Molybdenum has an electron affinity of 0.75 eV.

For dysprosium, the electron affinity is 0.015 eV.